Computed values

Task: estimate the r²SCAN result for GaO4ScZn (R3m, rhombohedral).
Answer: volume 11.3 Å³/atom

Task: estimate the HSE result for BaCdPF (P4/nmm).
Answer: volume 22.6 Å³/atom

Task: estimate the r²SCAN result for Ni2Al (Cmc21).
Answer: volume 11.6 Å³/atom

Task: estimate the r²SCAN result for AlNi9Y2 (Cmmm, orthorhombic).
Answer: volume 13.5 Å³/atom

Q: What does r²SCAN give for F4PbRbTl (I4mm, tetragonal)?
A: The volume is 20.6 Å³/atom.

Task: estimate the r2SCAN+rVV10 result for Cl2Pb (Fm-3m, cubic).
Answer: volume 28.1 Å³/atom
As measured, Cl2Pb (Pnma) has a volume of 25.91 Å³/atom (diffraction).

Q: What does GGA-PBEsol give for AlAsIn2P2 (Cm, monoclinic) (under 1.5 GPa pressure)?
A: The volume is 24.0 Å³/atom.

Task: estimate the r²SCAN result for AlO4SbSr (P2_1/c, monoclinic).
Answer: volume 15.3 Å³/atom

Q: What does r2SCAN+U+rVV10 give for Cl6CrK2Rb (P2_1/c, monoclinic)?
A: The volume is 28.1 Å³/atom.

Q: What does GGA-PBEsol give for CCaMnO6Si (R3, rhombohedral)?
A: The volume is 11.8 Å³/atom.

Q: What does SevenNet-l3i5 (machine-learned potential) give for GeMgO6Te (P312, trigonal)?
A: The volume is 11.3 Å³/atom.

Task: estimate the r²SCAN result for TiAl9 (Cmmm).
Answer: volume 15.8 Å³/atom